crystal, space group, functional, remark, result, experiment
Al8BC5, R-3m, r²SCAN, -, energy above the convex hull 59 meV atom⁻¹; E_coh 5.37 eV atom⁻¹; electronic DOS g(E_F) 0.22 per eV per atom; unenhanced Sommerfeld coefficient γ 7.4 mJ/(mol K²); D_calc 2.88 g/cm³, -
Fe2Rh3Pd2, Cmmm, r²SCAN, -, energy above the convex hull 108 meV atom⁻¹; E_coh 4.88 eV atom⁻¹; electronic DOS g(E_F) 0.93 per eV per atom; unenhanced Sommerfeld coefficient γ 15.33 mJ/(mol K²); D_calc 10.73 g/cm³, -
ordered Cs1.5Na0.5US3, C2/m, r²SCAN+rVV10, -, energy above the convex hull 0.0 meV atom⁻¹; E_coh 4.55 eV atom⁻¹; electronic DOS g(E_F) 0.16 per eV per atom; unenhanced Sommerfeld coefficient γ 2.22 mJ/(mol K²); D_calc 5.12 g/cm³; ΔH_f (incl. SOC) -1.732 eV atom⁻¹, -
Mg2Ni2RhZn5, P4/mbm, r²SCAN, -, energy above the convex hull 65 meV atom⁻¹; E_coh 2.83 eV atom⁻¹; electronic DOS g(E_F) 0.35 per eV per atom; unenhanced Sommerfeld coefficient γ 8.3 mJ/(mol K²); D_calc 7.02 g/cm³, -
Mn6FeCo, P4/mmm, r²SCAN, -, energy above the convex hull 59 meV atom⁻¹; E_coh 3.62 eV atom⁻¹; electronic DOS g(E_F) 0.35 per eV per atom; unenhanced Sommerfeld coefficient γ 6.72 mJ/(mol K²); D_calc 7.24 g/cm³, -
CaNi2Zn2, I4/mmm, r²SCAN, -, energy above the convex hull 68 meV atom⁻¹; E_coh 3.08 eV atom⁻¹; electronic DOS g(E_F) 0.39 per eV per atom; unenhanced Sommerfeld coefficient γ 4.60 mJ/(mol K²); D_calc 5.90 g/cm³, -
NbAuZn, I4mm, r²SCAN, -, energy above the convex hull 22 meV atom⁻¹; E_coh 3.97 eV atom⁻¹; electronic DOS g(E_F) 0.32 per eV per atom; unenhanced Sommerfeld coefficient γ 2.25 mJ/(mol K²); D_calc 12.11 g/cm³; ΔH_f (incl. SOC) -0.209 eV atom⁻¹, -
RuCuZn4, C2/m, r²SCAN, -, energy above the convex hull 55 meV atom⁻¹; E_coh 2.78 eV atom⁻¹; electronic DOS g(E_F) 0.25 per eV per atom; unenhanced Sommerfeld coefficient γ 3.54 mJ/(mol K²); D_calc 8.93 g/cm³, -
Sc5HfSb6, C2/m, r²SCAN+rVV10, -, energy above the convex hull 11 meV atom⁻¹; E_coh 4.75 eV atom⁻¹; electronic DOS g(E_F) 0.24 per eV per atom; unenhanced Sommerfeld coefficient γ 6.7 mJ/(mol K²); D_calc 6.31 g/cm³; ΔH_f (incl. SOC) -1.040 eV atom⁻¹, -
SrSb, P-62m, r²SCAN+rVV10, -, energy above the convex hull 0.0 meV atom⁻¹; E_coh 3.53 eV atom⁻¹; electronic DOS g(E_F) 0.03 per eV per atom; unenhanced Sommerfeld coefficient γ 0.14 mJ/(mol K²); D_calc 4.69 g/cm³; ΔH_f (incl. SOC) -1.163 eV atom⁻¹, -
CaNiCu2, R-3m, r²SCAN, -, energy above the convex hull 61 meV atom⁻¹; E_coh 3.69 eV atom⁻¹; electronic DOS g(E_F) 0.50 per eV per atom; unenhanced Sommerfeld coefficient γ 4.68 mJ/(mol K²); D_calc 5.39 g/cm³, -
La8Ir3PtAu4, R-3m, r²SCAN, -, energy above the convex hull 33 meV atom⁻¹; E_coh 5.42 eV atom⁻¹; electronic DOS g(E_F) 0.54 per eV per atom; unenhanced Sommerfeld coefficient γ 20.2 mJ/(mol K²); D_calc 9.85 g/cm³; ΔH_f (incl. SOC) -0.881 eV atom⁻¹, -
SmAuSn, P6_3mc, r²SCAN, 4f levels left out, energy above the convex hull 34 meV atom⁻¹; electronic DOS g(E_F) 0.14 per eV per atom; unenhanced Sommerfeld coefficient γ 0.96 mJ/(mol K²); D_calc 10.61 g/cm³; ΔH_f (incl. SOC) -0.935 eV atom⁻¹, -
Ba3Te2Br, C2/m, r²SCAN+rVV10, -, energy above the convex hull 6 meV atom⁻¹; E_coh 4.25 eV atom⁻¹; electronic DOS g(E_F) 0.35 per eV per atom; unenhanced Sommerfeld coefficient γ 4.92 mJ/(mol K²); D_calc 5.11 g/cm³; ΔH_f (incl. SOC) -2.048 eV atom⁻¹, -
KPu3Br8, Pm-3m, r²SCAN+rVV10, -, energy above the convex hull 0.0 meV atom⁻¹; E_coh 3.91 eV atom⁻¹; electronic DOS g(E_F) 1.11 per eV per atom; unenhanced Sommerfeld coefficient γ 31.3 mJ/(mol K²); D_calc 6.13 g/cm³; ΔH_f (incl. SOC) -1.848 eV atom⁻¹, -
YSc2As3, Immm, r²SCAN, -, energy above the convex hull 26 meV atom⁻¹; E_coh 5.11 eV atom⁻¹; electronic DOS g(E_F) 0.10 per eV per atom; unenhanced Sommerfeld coefficient γ 1.38 mJ/(mol K²); D_calc 5.09 g/cm³, -
Ca2Tc2CP2, C2/m, r²SCAN, -, energy above the convex hull 0.0 meV atom⁻¹; E_coh 5.27 eV atom⁻¹; electronic DOS g(E_F) 0.35 per eV per atom; unenhanced Sommerfeld coefficient γ 5.88 mJ/(mol K²); D_calc 4.70 g/cm³, -
Ba3Mg20In14, Pm-3m, r²SCAN, -, energy above the convex hull 0.0 meV atom⁻¹; E_coh 2.28 eV atom⁻¹; electronic DOS g(E_F) 0.38 per eV per atom; unenhanced Sommerfeld coefficient γ 32.9 mJ/(mol K²); D_calc 4.47 g/cm³, -
CoIr3, P-6m2, r²SCAN, -, energy above the convex hull 48 meV atom⁻¹; E_coh 6.48 eV atom⁻¹; electronic DOS g(E_F) 0.91 per eV per atom; unenhanced Sommerfeld coefficient γ 8.60 mJ/(mol K²); D_calc 19.46 g/cm³; ΔH_f (incl. SOC) 0.041 eV atom⁻¹, -
MnAl2, C2/c, r²SCAN, -, energy above the convex hull 32 meV atom⁻¹; E_coh 3.70 eV atom⁻¹; electronic DOS g(E_F) 0.34 per eV per atom; unenhanced Sommerfeld coefficient γ 2.40 mJ/(mol K²); D_calc 4.27 g/cm³, -
Pd3Pt4Al, I4/mmm, r²SCAN, -, energy above the convex hull 4 meV atom⁻¹; E_coh 5.21 eV atom⁻¹; electronic DOS g(E_F) 1.06 per eV per atom; unenhanced Sommerfeld coefficient γ 20.00 mJ/(mol K²); D_calc 15.76 g/cm³; ΔH_f (incl. SOC) -0.371 eV atom⁻¹, -
Mg3Rh, P6_3cm, r²SCAN, -, energy above the convex hull 4 meV atom⁻¹; E_coh 2.98 eV atom⁻¹; electronic DOS g(E_F) 0.41 per eV per atom; unenhanced Sommerfeld coefficient γ 3.88 mJ/(mol K²); D_calc 3.96 g/cm³, -
NiAuAs4, P21/c, r²SCAN, -, energy above the convex hull 30 meV atom⁻¹; E_coh 3.39 eV atom⁻¹; electronic DOS g(E_F) 0.44 per eV per atom; unenhanced Sommerfeld coefficient γ 6.24 mJ/(mol K²); D_calc 8.58 g/cm³; ΔH_f (incl. SOC) -0.142 eV atom⁻¹, -
SrRuIrSi2, I-4m2, r²SCAN, -, energy above the convex hull 0.0 meV atom⁻¹; E_coh 5.78 eV atom⁻¹; electronic DOS g(E_F) 0.40 per eV per atom; unenhanced Sommerfeld coefficient γ 4.70 mJ/(mol K²); D_calc 8.03 g/cm³; ΔH_f (incl. SOC) -0.862 eV atom⁻¹, -
K3Na2F6, C2/m, r²SCAN, -, energy above the convex hull 91 meV atom⁻¹; E_coh 3.51 eV atom⁻¹; electronic DOS g(E_F) 0.58 per eV per atom; unenhanced Sommerfeld coefficient γ 15.1 mJ/(mol K²); D_calc 2.43 g/cm³, -
Bi3Se4, R-3m, r²SCAN+rVV10, -, energy above the convex hull 76 meV atom⁻¹; E_coh 2.98 eV atom⁻¹; electronic DOS g(E_F) 0.37 per eV per atom; unenhanced Sommerfeld coefficient γ 6.16 mJ/(mol K²); D_calc 7.69 g/cm³; ΔH_f (incl. SOC) -0.289 eV atom⁻¹, "formation enthalpy -204.5 kJ/mol (powder, 298 K, EMF of concentration cells)"
CaAg10Zn2, Fmmm, r²SCAN, -, energy above the convex hull 15 meV atom⁻¹; E_coh 2.69 eV atom⁻¹; electronic DOS g(E_F) 0.29 per eV per atom; unenhanced Sommerfeld coefficient γ 8.8 mJ/(mol K²); D_calc 8.76 g/cm³, -
Y2Ni3, Immm, r²SCAN, -, energy above the convex hull 31 meV atom⁻¹; E_coh 4.78 eV atom⁻¹; electronic DOS g(E_F) 0.97 per eV per atom; unenhanced Sommerfeld coefficient γ 11.45 mJ/(mol K²); D_calc 6.78 g/cm³, -
Eu2TlIn3, P3m1, r²SCAN, -, energy above the convex hull 4 meV atom⁻¹; E_coh 2.86 eV atom⁻¹; electronic DOS g(E_F) 0.16 per eV per atom; unenhanced Sommerfeld coefficient γ 2.28 mJ/(mol K²); D_calc 8.26 g/cm³; ΔH_f (incl. SOC) -0.609 eV atom⁻¹, -
Li4MgRh3O8, R-3m, r²SCAN, -, energy above the convex hull 0.0 meV atom⁻¹; E_coh 4.63 eV atom⁻¹; electronic DOS g(E_F) 0.07 per eV per atom; unenhanced Sommerfeld coefficient γ 2.7 mJ/(mol K²); D_calc 5.49 g/cm³, -
Co3Al, Pmmn, r²SCAN, -, energy above the convex hull 132 meV atom⁻¹; E_coh 4.58 eV atom⁻¹; electronic DOS g(E_F) 0.60 per eV per atom; unenhanced Sommerfeld coefficient γ 5.64 mJ/(mol K²); D_calc 7.49 g/cm³, -
ordered CaPt3As0.5P0.5, Pmmn, r²SCAN, -, energy above the convex hull 58 meV atom⁻¹; E_coh 5.29 eV atom⁻¹; electronic DOS g(E_F) 0.34 per eV per atom; unenhanced Sommerfeld coefficient γ 3.95 mJ/(mol K²); D_calc 11.83 g/cm³; ΔH_f (incl. SOC) -0.794 eV atom⁻¹, -